Computed values

Compound; Symmetry; observed; Theory; Remark; Bulk over shear modulus; Longitudinal sound speed [km/s]; Transverse sound speed [km/s]; Mean sound speed [km/s]; Debye temperature [K]; Minimum lattice thermal conductivity [W/(m K)]
Cu2TiZr; Fm-3m; -; r2SCAN; metallic, and in good metals electrons carry most of the heat; 3.54; 5.07; 2.30; 2.59; 306; 0.85
PaPdKS3; Cmcm; -; r2SCAN; -; 1.68; 3.64; 2.09; 2.32; 241; 0.53
Al3Ti2Zr; Cmmm; -; r2SCAN; metallic, and in good metals electrons carry most of the heat; 1.53; 6.98; 4.12; 4.57; 526; 1.3
C12H20Cl8N2Ni3O2; P-1; -; r2SCAN+rVV10; -; 2.13; 3.90; 2.09; 2.34; 307; 0.88
La5P4S; I4/mmm; -; r2SCAN+rVV10; metallic, and in good metals electrons carry most of the heat; 1.67; 5.27; 3.04; 3.38; 334; 0.70
Cr2YLaC3; Cm; -; r2SCAN; metallic, and in good metals electrons carry most of the heat; 2.25; 5.90; 3.12; 3.49; 427; 1.1
bismuth(III) selenite (Bi2(SeO3)3); P2_1/c; -; r2SCAN; -; 1.38; 3.07; 1.86; 2.05; 245; 0.60
Mo2W2Nb3; P-1; -; r2SCAN; metallic, and in good metals electrons carry most of the heat; 2.70; 5.48; 2.73; 3.06; 357; 0.94
Al2Ir2Sr; P4/nmm; -; r2SCAN; metallic, and in good metals electrons carry most of the heat; 2.56; 4.43; 2.25; 2.52; 281; 0.70
RuVNb6; I4/mmm; -; r2SCAN; metallic, and in good metals electrons carry most of the heat; 3.06; 5.52; 2.63; 2.96; 344; 0.91
SnNa5P3; P2_1/c; -; r2SCAN; -; 1.80; 4.61; 2.60; 2.89; 304; 0.68
SrCoZnGa2; P4/mmm; -; r2SCAN; metallic, and in good metals electrons carry most of the heat; 1.96; 4.56; 2.52; 2.80; 309; 0.73
ZrNiBaS3; Cmcm; -; r2SCAN; -; 1.79; 5.14; 2.91; 3.24; 351; 0.81
Al2CuRh4Ni; P4/mmm; -; r2SCAN; metallic, and in good metals electrons carry most of the heat; 2.29; 6.03; 3.17; 3.54; 450; 1.2
MoVSc2O6; R3; -; r2SCAN+U; -; 2.80; 7.81; 3.84; 4.32; 571; 1.7
diopside (calcium magnesium disilicate); C2/c; longitudinal speed of sound = 7.84 km/s (pyroxene (diopside)), transverse speed of sound = 4.525 km/s (diopside, single crystal, 298 K, Hill average from single-crystal elastic constants, Brillouin scattering), mean speed of sound = 4.989 km/s (measured elastic constants), Debye temperature = 662 K (298 K, from elastic constants); r2SCAN; -; 1.57; 8.08; 4.74; 5.26; 704; 2.0
Sn2In3IrSc3; P-62m; -; r2SCAN; metallic, and in good metals electrons carry most of the heat; 1.85; 4.31; 2.41; 2.69; 285; 0.65
AlAgP2S6; C2; -; r2SCAN+rVV10; -; 1.78; 4.45; 2.52; 2.80; 305; 0.71
Ni3P2Se8; P-3m1; -; r2SCAN+rVV10; -; 2.10; 2.72; 1.47; 1.64; 170; 0.38
Au7Ba2Ge; P-4m2; -; r2SCAN; metallic, and in good metals electrons carry most of the heat; 7.52; 2.73; 0.92; 1.04; 107; 0.30
FeCr3Zr2; Amm2; -; r2SCAN; metallic, and in good metals electrons carry most of the heat; 1.75; 4.71; 2.68; 2.98; 351; 0.88
Pt2YSi; Pnma; -; r2SCAN; metallic, and in good metals electrons carry most of the heat; 2.87; 4.36; 2.13; 2.39; 274; 0.71
Pd3NiY4; Pm; -; r2SCAN; metallic, and in good metals electrons carry most of the heat; 3.31; 4.19; 1.94; 2.19; 233; 0.58
ZnPt12Mg3; P4/mmm; -; r2SCAN; metallic, and in good metals electrons carry most of the heat; 2.56; 4.34; 2.20; 2.47; 297; 0.80
In3CoHo8; P6_3mc; -; r2SCAN; metallic, and in good metals electrons carry most of the heat; 1.69; 3.38; 1.94; 2.16; 216; 0.46
Ga4TeSe3; P6_3mc; -; r2SCAN+rVV10; -; 1.59; 3.30; 1.93; 2.14; 215; 0.45
Sc2NiAl4Si2; I4/mmm; -; r2SCAN; metallic, and in good metals electrons carry most of the heat; 1.59; 7.57; 4.43; 4.91; 575; 1.4
Ga5Ir6Ni; Immm; -; r2SCAN; metallic, and in good metals electrons carry most of the heat; 2.75; 4.83; 2.39; 2.68; 334; 0.94
CuYBaTe2S; Cmcm; -; r2SCAN+rVV10; -; 1.59; 4.03; 2.35; 2.61; 257; 0.53
GaCo2Sc2; Immm; -; r2SCAN; metallic, and in good metals electrons carry most of the heat; 2.40; 5.53; 2.86; 3.20; 381; 1.0
Ca4Sb2S; I-42d; -; r2SCAN+rVV10; -; 2.01; 4.30; 2.35; 2.62; 257; 0.54
thortveitite-type cadmium pyrovanadate; -; -; r2SCAN; -; 3.18; 5.36; 2.52; 2.84; 350; 0.99